orthorhombic VCdO3Cl in #62
functional: r2SCAN meta-GGA
frequency ω of the strongest infrared-active mode: 480 cm^-1
absolute infrared intensity of the most intense band: 1281 km/mol
infrared intensity sum: 4865 km/mol
highest infrared-active longitudinal optical mode frequency: 1055 cm^-1

RbCuZrSe3 in Cmcm
functional: vdW-DF2
calculated VBM–CBM gap: 0.42 eV
experiment: band gap = 0.95 eV (diffuse reflectance)

rhombohedral AuTaTiC in #160
functional: DFT (PBEsol)
compression modulus: 200 GPa

GaAlB2N4 in Pm
functional: DFT (PBEsol)
volume: 8.2 A^3/atom

Sb(SeO3)F in P21/m
functional: r²SCAN+rVV10
theoretical density: 4.56 g/cc

tetragonal YCmV2O8 in #119
functional: r2SCAN meta-GGA
effective density of states in the valence band at 300 K: 1.4e+21 cm⁻³
E(VB) − E(VB−1) in the spin channel of the valence-band maximum: 0.00 eV
splitting between the highest spin-up and highest spin-down valence states: 0.87 eV

orthorhombic BiCu3O8Se2I in #59
functional: r²SCAN+rVV10
electron affinity of the monolayer: 4.51 eV
monolayer total magnetic moment: 3 μB per formula unit
layer thickness d (between outermost atomic centres): 5.98 Å
single-layer strain on separation from the parent crystal: 0.0 %
basal spacing of the crystal: 7.30 Å
closest interlayer contact distance: 2.85 Å

orthorhombic ZnAu2MgSr2 in #72
functional: r2SCAN meta-GGA
remark: metallic, and in good metals electrons carry most of the heat
ratio of bulk to shear moduli (K/G): 3.09
longitudinal wave velocity: 3.03 km s⁻¹
transverse wave speed cT: 1.44 km s⁻¹
average sound velocity: 1.62 km s⁻¹
characteristic Debye temperature Θ: 164 K
κ_min: 0.38 W/(m K)